Laboratory data

## Sr3Ir4Sn13 (cubic I phase (high temperature), Pm-3n, Z = 2, X-ray diffraction)
Experimental results
cell volume V: 940.3 Å³

## SmTl (CsCl type, Pm-3m, 2 atoms per cell, 298 K)
Experimental results
cell volume V: 55.44 Å³

## NaMnPO4 (Pnma, 28 atoms per cell, diffraction)
Experimental results
cell volume V: 320.8 Å³

## Rh (fcc, Fm-3m, 4 atoms per cell)
Experimental results
cell volume V: 54.87 Å³